DFT results

Within r2SCAN meta-GGA, CoGaAl₂ in Cm, monoclinic is found to have a V/N of 14.3 Å³/atom. KF2 in I4/mmm was studied in r2SCAN meta-GGA, where its V/N equals 16.3 Å³/atom. Within HSE06 hybrid DFT, SrLa₃Mg₄ in P4/mmm, tetragonal is found to have a V/N of 32.8 Å³/atom. When In4Te3 (Pnnm) is measured, the volume is 31.62 Å³/atom (diffraction). In₄Te₃ in R3̄m, rhombohedral was studied in r2SCAN meta-GGA, where its V/N equals 30.7 Å³/atom. When HfGa2 (I41/amd) is measured, the volume is 17.36 Å³/atom (diffraction). HfGa₂ in Cmcm, orthorhombic was studied in r2SCAN meta-GGA, where its V/N equals 17.7 Å³/atom. Within DFT (PBEsol), Zr₂WTi₂C₅ in R3m, rhombohedral (ordering with R3m symmetry, 25% of pairs unlike) is found to have a V/N of 11.0 Å³/atom. Cs₃RbCd₂F₉ in P3̄m1, trigonal was studied in r2SCAN meta-GGA, where its V/N equals 20.0 Å³/atom. Y₂C₃Sb in P1̄, triclinic was studied in r²SCAN+rVV10, where its V/N equals 18.0 Å³/atom.